First-principles data

Task: estimate the HSE result for monoclinic ZrBa2Se4 (space group P2_1/m).
Answer: theoretical least direct gap 2.76 eV and theoretical band gap with spin-orbit coupling 2.74 eV

Q: What does r²SCAN with HSE06 band edges give for Mg on Y's site in YInO3 (space group P63cm) (site 2a at 0 0 0, in the growth that favours it most)?
A: The formation energy with Fermi level in mid gap is 2.09 eV.

Task: estimate the HSE06 + SOC result for electrons in LaScO3 (space group R-3c).
Answer: Seebeck coefficient at 300 K (doping 1e+18 per cm³) -499 μV/K, Seebeck coefficient at 300 K (doping 1e+19 per cm³) -304 μV/K, Seebeck coefficient at 300 K (doping 1e+20 per cm³) -137 μV/K and Seebeck coefficient at 300 K (doping 1e+21 per cm³) -68 μV/K

Q: What does r²SCAN give for hexagonal InPtLa (space group P-62m)?
A: The phonon energy below which half of the resistivity at 77 K lies is 9.3 meV.

Task: estimate the r²SCAN result for rhombohedral ZnCu2Ba (space group R3m).
Answer: absorption of a small sphere in water (400 to 700 nm) 28 μm²/μm³ and absorption of a small sphere in water (700 to 1350 nm) 5.9 μm²/μm³

Q: What does r²SCAN give for hexagonal Sn2CeLaNa2 (space group P-6m2)?
A: The sizes of spin moments (with spin-orbit coupling, Ce) is 1.03 μB.

Task: estimate the revPBE, Reuss's bound, as under hydrostatic pressure result for K2Ca(CO3)2 (space group R-3m).
Answer: bulk modulus 23 GPa
In experiments on it, the bulk modulus is 46.9 GPa (single crystal, 295 K, single-crystal and powder synchrotron XRD in a diamond anvil cell).

Q: What does GGA-PBEsol give for zirconium replacing hafnium (ZrHf) in tetragonal PtHfSr (space group P4/nmm) (1/8 substitution)?
A: The substitution energy is 0.03 eV.